Ti4N (Pm-3m), on the lattice of Zr4N
functional: PBEsol+DMFT
electronic specific heat coefficient: 25.010 mJ/(mol K²)

MnB4 (Pnnm)
functional: DFT-r2SCAN
average atomic volume at 300 K: 7.29 Å^3/atom
density at 300 K: 4.47 g/cm³
static bulk modulus: 272 GPa
bulk modulus at 0 K: 262 GPa
bulk modulus at 300 K: 260 GPa
heat capacity at constant pressure (T = 300 K): 71.0 J/(mol K)
lab value: MnB4 (C2/m): volume 7.33 Å³/atom (diffraction); MnB4 (monoclinic): density 4.45 g/cm³ (theoretical density from lattice); MnB4 (monoclinic, Peierls-distorted, P21/c): bulk modulus 254 GPa (synchrotron powder X-ray diffraction in diamond anvil cell)

Ni3Pt4Pd (I4/mmm)
functional: PBEsol+DMFT
electronic specific heat coefficient: 52.880 mJ/(mol K²)

AuAg3I8 (C2/m)
functional: r2SCAN+rVV10
energy above the ground-state hull: 20 meV atom⁻¹
atomization energy per atom: 2.22 eV atom⁻¹
Fermi-level density of states: 0.59 per eV per atom
γ_band: 16.7 mJ/(mol K²)
calculated density: 6.23 g/cm³
E_form (SOC): -0.137 eV atom⁻¹

Y8SiP6 (Fm-3m)
functional: a learned potential, quasi-harmonic to first order, at constant pressure, on a structure that the potential relaxed and DFT didn't
MLIP-predicted specific heat at constant pressure at 300 K: 346 J/(mol K)

Sn2FeHf6 (P-62m)
functional: PBEsol+DMFT
electronic specific heat coefficient: 21.627 mJ/(mol K²)

SnHgCu2Te3S (Cm)
functional: r2SCAN+rVV10, harmonic, at constant volume
isochoric heat capacity at 298 K from r2SCAN harmonic lattice dynamics: 191.2 J/(mol K)

ZrP2S6 (P42/m)
functional: DFT-r2SCAN
phonon entropy at 50 K: 25.2 J/(mol K)
phonon entropy at 100 K: 75.6 J/(mol K)
phonon entropy at 200 K: 167.4 J/(mol K)
phonon entropy at 298 K: 237.6 J/(mol K)
phonon entropy at 600 K: 378.9 J/(mol K)
phonon entropy at 1000 K: 490.5 J/(mol K)

VTi2ScO6 (P1)
functional: r2SCAN+U
molar heat capacity at constant volume at 50 K: 13 J/(mol K)
molar heat capacity at constant volume at 100 K: 59 J/(mol K)
molar heat capacity at constant volume at 200 K: 145 J/(mol K)
molar heat capacity at constant volume at 298 K: 189 J/(mol K)
molar heat capacity at constant volume at 600 K: 232 J/(mol K)
molar heat capacity at constant volume at 1000 K: 243 J/(mol K)

Fe6HfGe4Si2 (P6/mmm)
functional: PBEsol+DMFT
electronic specific heat coefficient: 162.2 mJ/(mol K²)

Ag4Sr (I4/mmm)
functional: DFT-r2SCAN
energy above the ground-state hull: 70 meV atom⁻¹
atomization energy per atom: 2.79 eV atom⁻¹
Fermi-level density of states: 0.39 per eV per atom
γ_band: 4.55 mJ/(mol K²)
calculated density: 7.46 g/cm³

Sn2Mg (R-3m)
functional: DFT-r2SCAN
energy above the ground-state hull: 94 meV atom⁻¹
atomization energy per atom: 2.78 eV atom⁻¹
Fermi-level density of states: 0.30 per eV per atom
γ_band: 2.13 mJ/(mol K²)
calculated density: 5.24 g/cm³
E_form (SOC): -0.036 eV atom⁻¹